Simulation summary

crystal & space group & case & functional & remark & result & measured \\
\hline
MgZnGaAl3O8 & R3m & - & PBEsol & - & energy relative to the composition-weighted average of Zn2GaAl3O8 and Mg2GaAl3O8 in their R-3m forms -1.680 meV atom⁻¹ & - \\
rhombohedral ZrNCl & R-3m, No. 166 & - & LDA & - & calculated energy band gap 1.70 eV & band gap 3.0 eV \\
AuNbI6 & C2/m & - & HSE06 & - & calculated energy band gap 1.01 eV & - \\
orthorhombic MnRh3Ti2Te3 & Imm2, No. 44 & - & r2SCAN & - & ρ 7.96 g/cm3; decomposition energy (negative if stable) 53 meV atom⁻¹; cohesive energy 4.64 eV per atom; density of states at the Fermi energy 0.63 per eV per atom & - \\
B2 CoAl & Pm-3m & at 3 GPa & AM05 & - & DOS within ~0.2 eV of E_F 0.391 states/eV per atom; Fermi velocity averaged over the Fermi surface 3.016 10⁵ m/s & - \\
tetragonal Cs2ZnCo2Te4 & P42/nnm, No. 134 & - & r2SCAN+rVV10 & - & maximum local moment m_max 2.25 μB; saturation magnetization 0.00 T; lowest energy among non-FM spin configurations, referenced to FM -123 meV per magnetic atom & - \\
tetragonal ZnSnO2 & P4mm, No. 99 & - & HSE06@PBE & - & calculated energy band gap 1.81 eV & - \\
Mn2F5 & Cmcm & - & r2SCAN+U & - & ρ 3.29 g/cm3; decomposition energy (negative if stable) 10 meV atom⁻¹ & Mn2F5 (phase not stated): density 3.93 g/cm³ (powder, X-ray density from the cell, X-ray diffraction) \\
hexagonal CaIn2 & P63/mmc, No. 194 & - & r2SCAN & - & phonon-limited electrical resistivity at 300 K in the lowest-resistivity direction 26.11 μΩ-cm; maximum-to-minimum directional resistivity ratio 2.19; phonon-limited resistivity at 77 K from the Ziman formula (r2SCAN) 6.16 μΩ-cm; r2SCAN relative temperature coefficient of the electron-phonon resistivity, d(ln ρ)/dT, at 300 K 0.349 % per K; Drude relaxation time at 300 K (r2SCAN) 37.2 fs; r2SCAN plasma frequency 2.03 eV & - \\
monoclinic Y2PtTl & P21/m, No. 11 & - & r2SCAN & - & ρ 9.64 g/cm3; decomposition energy (negative if stable) 21 meV atom⁻¹; cohesive energy 4.91 eV per atom; density of states at the Fermi energy 0.48 per eV per atom & - \\
triclinic Na2FeO3 & P-1, No. 2 & - & r2SCAN & - & magnetic moment per atom 0.00 μB per atom & - \\
CsAuO2 & Cmcm & - & r2SCAN+rVV10 & - & ρ 6.39 g/cm3; cohesive energy 3.46 eV per atom & - \\
cotunnite-type BaI2 & - & - & r2SCAN, of the electrons alone & - & n_max − n_min 0.009; refractive index 2.023 & - \\
orthorhombic TlCa2BiTe4 & Cmmm, No. 65 & - & r2SCAN+rVV10 & - & lowest optical phonon frequency 38 cm-1; frequency of the highest optical mode at the Γ point (LO–TO splitting included) 189 cm-1 & - \\
trigonal BaAlGeH & P3m1, No. 156 & -1% biaxial strain in the (0001) plane & BLYP & - & effective mass of electrons 0.38 m0 & - \\
monoclinic ReCoSi2 & P21, No. 4 & - & LDA & - & calculated energy band gap 0.00 eV & - \\
monoclinic AgAlCl5 & C2/m, No. 12 & - & r2SCAN+rVV10 & - & calculated energy band gap 0.69 eV & - \\
rhombohedral ErHCl & R-3m, No. 166 & - & rev-vdW-DF2 & - & volume per atom 17.6 Å³ per atom & volume 17.95 Å³/atom (diffraction) \\
ZrSiC2 & R3m & - & SevenNet-l3i5 (machine-learned potential) & doubtful: the cell is unstable against strain in DFT & B_0 151 GPa & - \\
zincblende BP & - & +0.8% uniaxial strain along [001] & GW (G0W0@PBE) & - & calculated energy band gap 1.86 eV & unstrained BP (zinc blende, F-43m): band gap 2.0 eV \\
monoclinic As2Te3 & C2/m, No. 12 & freestanding sheet, 3 layers & PBE+D3(BJ) & - & cleavage energy 0.63 J/m^2 & - \\
rhombohedral In2PoSe2 & R3m, No. 160 & - & HSE06 & - & calculated energy band gap 0.00 eV & - \\
Na2PdH6 & P-3m1 & - & HSE06 & - & calculated lowest direct bandgap 3.80 eV & - \\
cubic NiSi2 & Fm-3m, No. 225 & at 8 GPa & r2SCAN & - & softest optical mode frequency at q = 0 (negative if unstable) 347.0 cm-1; λ_e-ph 0.248; electron MFP at 300 K 15.68 nm & - \\